{"formula": "AuSb2", "sg": "P-3m1", "xc": "r²SCAN+rVV10", "energy above hull [meV/atom]": 33, "cohesive energy [eV/atom]": 3.16, "states at Fermi level [per eV per atom]": 0.50, "unenhanced Sommerfeld coefficient [mJ/(mol K²)]": 3.57, "density [g/cm³]": 9.96, "formation energy with spin-orbit coupling [eV/atom]": -0.036, "experiment": "AuSb2 (Pa-3): formation enthalpy = -16.2 kJ/mol (298 K, solution calorimetry in liquid Sb); AuSb2 (pyrite type, Pa-3): density = 9.89 g/cm³ (X-ray density)"}
{"formula": "NiAs-type MgSe", "xc": "DFT-PBEsol", "lowest optical phonon at the zone centre (negative if imaginary) [cm⁻¹]": 125.1, "mean linear thermal expansion coefficient at 300 K [10⁻⁶/K]": 16.14, "thermal expansion coefficient across the c axis at 300 K [10⁻⁶/K]": 14.61, "thermal expansion coefficient along the c axis at 300 K [10⁻⁶/K]": 19.21, "mean Grüneisen parameter at 300 K": 1.633, "heat capacity at constant pressure at 300 K [J/(mol K)]": 47.92, "experiment": "MgSe (rock salt, Fm-3m): heat capacity = 47.98 J/(mol K) (298 K)"}
{"formula": "cubic GeNi", "sg": "F4̄3m", "xc": "PBEsol+DMFT", "electronic heat capacity coefficient γ [mJ/(mol K²)]": 2.676}
{"formula": "orthorhombic AuGa₂Pt", "sg": "Pmc2₁", "xc": "DFT (r2SCAN)", "energy above hull [meV/atom]": 0.0, "cohesive energy [eV/atom]": 4.18, "states at Fermi level [per eV per atom]": 0.29, "unenhanced Sommerfeld coefficient [mJ/(mol K²)]": 2.72, "density [g/cm³]": 13.19, "formation energy with spin-orbit coupling [eV/atom]": -0.474}
{"formula": "hexagonal Mg₃NiRh₂Zn₃", "sg": "P6̄2m", "xc": "DFT (r2SCAN)", "energy above hull [meV/atom]": 92, "cohesive energy [eV/atom]": 3.09, "states at Fermi level [per eV per atom]": 0.35, "unenhanced Sommerfeld coefficient [mJ/(mol K²)]": 7.38, "density [g/cm³]": 6.65}
{"formula": "tetragonal CaFe₂P₂", "sg": "I4/mmm", "xc": "DFT (r2SCAN)", "vibrational entropy (50 K) [J/(mol K)]": 8.0, "vibrational entropy (100 K) [J/(mol K)]": 35.0, "vibrational entropy (200 K) [J/(mol K)]": 90.0, "vibrational entropy (298 K) [J/(mol K)]": 132.0, "vibrational entropy (600 K) [J/(mol K)]": 213.5, "vibrational entropy (1000 K) [J/(mol K)]": 276.0}
{"formula": "TiSe", "sg": "P-6m2", "case": "on the lattice of ZrSe", "xc": "PBEsol+DMFT", "electronic heat capacity coefficient γ [mJ/(mol K²)]": 1.102}
{"formula": "tetragonal B₄Rh₄Sr", "sg": "P4₂/n", "xc": "DFT (r2SCAN)", "energy above hull [meV/atom]": 8, "cohesive energy [eV/atom]": 5.92, "states at Fermi level [per eV per atom]": 0.45, "unenhanced Sommerfeld coefficient [mJ/(mol K²)]": 9.63, "density [g/cm³]": 7.87}
{"formula": "cubic MgPdPtTi", "sg": "F4̄3m", "xc": "PBEsol+DMFT", "electronic heat capacity coefficient γ [mJ/(mol K²)]": 9.312}
{"formula": "CoInSn4", "sg": "C2/c", "xc": "DFT (r2SCAN)", "energy above hull [meV/atom]": 119, "cohesive energy [eV/atom]": 3.25, "states at Fermi level [per eV per atom]": 0.42, "unenhanced Sommerfeld coefficient [mJ/(mol K²)]": 5.94, "density [g/cm³]": 7.55, "formation energy with spin-orbit coupling [eV/atom]": 0.120}
{"formula": "orthorhombic BaEuGa₄O₈", "sg": "Imm2", "xc": "DFT (r2SCAN)", "energy above hull [meV/atom]": 12, "cohesive energy [eV/atom]": 5.19, "states at Fermi level [per eV per atom]": 0.28, "unenhanced Sommerfeld coefficient [mJ/(mol K²)]": 9.2, "density [g/cm³]": 5.67}
{"formula": "rhombohedral RuY₂Zn₁₆", "sg": "R3m", "xc": "DFT (r2SCAN)", "energy above hull [meV/atom]": 15, "cohesive energy [eV/atom]": 2.27, "states at Fermi level [per eV per atom]": 0.36, "unenhanced Sommerfeld coefficient [mJ/(mol K²)]": 16.3, "density [g/cm³]": 7.50}
{"formula": "Y6RuPd5", "sg": "Cmmm", "xc": "DFT (r2SCAN)", "energy above hull [meV/atom]": 32, "cohesive energy [eV/atom]": 5.10, "states at Fermi level [per eV per atom]": 0.54, "unenhanced Sommerfeld coefficient [mJ/(mol K²)]": 15.4, "density [g/cm³]": 7.66}
{"formula": "monoclinic GaO₄Sb", "sg": "P2₁/c", "xc": "DFT (r2SCAN)", "vibrational entropy (50 K) [J/(mol K)]": 3.6, "vibrational entropy (100 K) [J/(mol K)]": 19.2, "vibrational entropy (200 K) [J/(mol K)]": 59.4, "vibrational entropy (298 K) [J/(mol K)]": 97.8, "vibrational entropy (600 K) [J/(mol K)]": 184.2, "vibrational entropy (1000 K) [J/(mol K)]": 256.2}
{"formula": "monoclinic Pt₂VW", "sg": "C2/m", "xc": "PBEsol+DMFT", "electronic heat capacity coefficient γ [mJ/(mol K²)]": 9.388}
{"formula": "Na6BeS4", "sg": "P63mc", "xc": "DFT (r2SCAN)", "vibrational entropy (50 K) [J/(mol K)]": 21, "vibrational entropy (100 K) [J/(mol K)]": 91, "vibrational entropy (200 K) [J/(mol K)]": 224, "vibrational entropy (298 K) [J/(mol K)]": 319, "vibrational entropy (600 K) [J/(mol K)]": 502, "vibrational entropy (1000 K) [J/(mol K)]": 640}